{"compound": "CuBe2AlSe4", "space_group": "I-4, No. 82", "method": "r2SCAN meta-GGA", "volume [Å³ per atom]": 19.3}
{"compound": "WMoS4", "space_group": "Pmmn, No. 59", "system": "2D slab, 1-layer-thick film", "method": "SevenNet-l3i5+D3(BJ) (machine-learned potential)", "cleavage energy [J/m²]": 0.53}
{"compound": "perovskite MgCNi3", "system": "+2% equibiaxial strain in (001), other strain components zero", "method": "DFT (PBEsol)", "density of states within about 0.2 eV of the Fermi level [states/eV per atom]": 0.882, "Drude plasma energy (mean over directions) [eV]": 3.245, "Drude plasma energy (in the basal plane) [eV]": 3.259, "Drude plasma energy (along c) [eV]": 3.215, "resistivity times mean free path, ρλ (mean over directions) [10⁻¹⁶ Ω m²]": 11.53, "resistivity times mean free path, ρλ (in the basal plane) [10⁻¹⁶ Ω m²]": 11.34, "observed": "unstrained MgCNi3 (Pm-3m): plasma energy = 2.11 eV (polycrystal, 300 K, Drude-Lorentz fit to infrared conductivity)"}
{"compound": "TiFeAs", "space_group": "Pnma, No. 62", "method": "r2SCAN+rVV10", "density [g/cm³]": 7.07, "energy above competing phases [meV/atom]": 29, "cohesive energy [eV/atom]": 4.99, "states at Fermi level [per eV per atom]": 0.52}
{"compound": "Ag2CrO2", "space_group": "P-3m1", "method": "PBEsol+DMFT at 600 K", "magnetic ions' share of the states at the poorer edge of the gap by DMFT, taken as 0 if there is no gap or a wide band sets it [%]": 0.0, "mean lasting moment of the Cr atoms by DMFT [μB]": 2.9}
{"compound": "CaSn2F6", "space_group": "Cmc2_1, No. 36", "method": "r2SCAN+rVV10, at 0 K, by one route", "spontaneous polarisation [μC/cm²]": 19.1}
{"compound": "Cs2Li5Pt10", "space_group": "Amm2, No. 38", "system": "(100) slab", "method": "DFT (PBE)", "work function [eV]": 1.35}
{"compound": "CoTi3", "space_group": "P4/mmm, No. 123", "method": "DFT (PBEsol)", "density of states within about 0.2 eV of the Fermi level [states/eV per atom]": 1.213, "mean Fermi velocity [10⁵ m/s]": 2.277, "spin polarisation near the Fermi level [%]": -4.99, "shear modulus (Hill average) [GPa]": 56.53, "Young's modulus (Hill average) [GPa]": 150.0, "elastic constant C11 [GPa]": 227.2}